Calculated properties

rock-salt SrTe in Fm-3m
functional: HSE06
calculated direct gap Eg,dir: 3.231 eV
measured: smallest direct gap 3.6 eV (optical spectroscopy)

ordered In0.5Ga0.5Se in P3m1
functional: r²SCAN+D3(BJ)
calculated direct gap Eg,dir: 0.771 eV

NaHF2 in I4/mcm
functional: GW (G0W0@PBE)
calculated direct gap Eg,dir: 11.40 eV

Mg3NF3 in Pm-3m
functional: PBEsol
calculated direct gap Eg,dir: 3.713 eV

half-Heusler TiCoSb
functional: optB88-vdW
calculated direct gap Eg,dir: 1.720 eV

BeZnSeTe in R3m, -2% biaxial strain in the (0001) plane
functional: HSE06@PBE
calculated direct gap Eg,dir: 2.403 eV

InGa2P2As in P3m1
functional: GW (G0W0@PBE)
calculated direct gap Eg,dir: 1.135 eV

TaNbO5 (tantalum niobium oxide) in P2/m, -1.5% biaxial strain in the (010) plane
functional: HSE06@PBE
calculated direct gap Eg,dir: 3.900 eV

Zr2TiSnS8 (zirconium titanium tin sulfide) in C2/m, +2.4% biaxial strain in the (100) plane
functional: HSE06
calculated direct gap Eg,dir: 0.304 eV

InGaPAs in R3m, (11-20) face, 8.3 Å film
functional: PBE
calculated direct gap Eg,dir: 1.136 eV

BaSb2O6 in P-31m
functional: LDA (VWN)
calculated direct gap Eg,dir: 3.119 eV

elpasolite Cs2NaYF6
functional: HSE06
calculated direct gap Eg,dir: 9.370 eV

rock-salt CaO in Fm-3m, +2.4% biaxial strain in the (001) plane
functional: HSE06
calculated direct gap Eg,dir: 5.650 eV
measured: unstrained CaO (NaCl type, Fm-3m): smallest direct gap 6.88 eV (single crystal, 2 K, direct gap at X point)

beta-cristobalite SiO2 in I-42d, +1% biaxial strain in the (001) plane
functional: HSE06@PBE
calculated direct gap Eg,dir: 7.483 eV
measured: unstrained SiO2 (P42/mnm): optical gap 8.75 eV (single crystal, 290 K, optical absorption threshold)

YAlN2 (yttrium aluminum nitride) in P3m1
functional: PBE
calculated direct gap Eg,dir: 2.335 eV

AlPO4 in I-4
functional: HSE06@PBE
calculated direct gap Eg,dir: 7.560 eV

half-Heusler LiCdP
functional: optB88-vdW
calculated direct gap Eg,dir: 0.430 eV
measured: band gap 1.3 eV (half-Heusler)

beta-H2CdO2, +2% biaxial strain in the (0001) plane, other dimensions held
functional: HSE06@PBE
calculated direct gap Eg,dir: 3.586 eV

rock-salt SrO in Fm-3m, at 6 GPa
functional: PBE0@PBE
calculated direct gap Eg,dir: 5.765 eV
measured: SrO (NaCl type, Fm-3m) at ambient pressure: smallest direct gap 5.79 eV (single crystal, 2 K, direct gap at X point)

BaGaSiH in P3m1
functional: HSE06@PBE
calculated direct gap Eg,dir: 1.510 eV

2H-SiC in P63mc, -0.5% biaxial strain in the (10-10) plane
functional: HSE06@PBE
calculated direct gap Eg,dir: 5.053 eV
measured: unstrained SiC (3C, F-43m): smallest direct gap 6.0 eV (298 K)

Cu4OS in P-43m, +1% uniaxial strain along [111]
functional: HSE06
calculated direct gap Eg,dir: 2.389 eV

Cd2ZnTe3 (cadmium zinc telluride) in I-4m2, -3% biaxial strain in the (001) plane
functional: PW91
calculated direct gap Eg,dir: 0.651 eV

rutile ZnF2, at 9 GPa
functional: AM05
calculated direct gap Eg,dir: 3.672 eV
measured: ZnF2 (P42/mnm) at ambient pressure: band gap 7.0 eV

w-BN in P63mc, at 8 GPa
functional: GW (G0W0@PBE)
calculated direct gap Eg,dir: 10.36 eV
measured: BN (hexagonal (layered), P63/mmc): smallest direct gap 6.42 eV (film, 300 K, photocurrent excitation spectroscopy)

Ga2B2N3As in Pmm2, on the lattice of Al2B2N3As
functional: rVV10
calculated direct gap Eg,dir: 1.238 eV

PbFCl-type CaFCl, -3% biaxial strain in the (001) plane
functional: HSE06@PBE
calculated direct gap Eg,dir: 7.375 eV

NaInSe2 (sodium indium selenide) in R-3m
functional: HSE06@PBE
calculated direct gap Eg,dir: 2.071 eV

rhombohedral BaTiO3 in R3m, +3% uniaxial strain along [0001]
functional: HSE06
calculated direct gap Eg,dir: 4.323 eV
measured: unstrained BaTiO3 (P4mm): smallest direct gap 3.05 eV (298 K, optical absorption)

zinc-blende ZnS in F-43m, at 4.5 GPa
functional: PBEsol
calculated direct gap Eg,dir: 2.312 eV
measured: ZnS (β, F-43m) at ambient pressure: band gap 3.6 eV (0 K)

MgSnS2 (magnesium tin sulfide), sheet, +4% uniaxial strain along a shortest lattice vector, other dimensions held
functional: PBE+rVV10L
calculated direct gap Eg,dir: 1.689 eV

InAl2P3 (indium aluminum phosphide) in P3m1
functional: PBEsol
calculated direct gap Eg,dir: 1.846 eV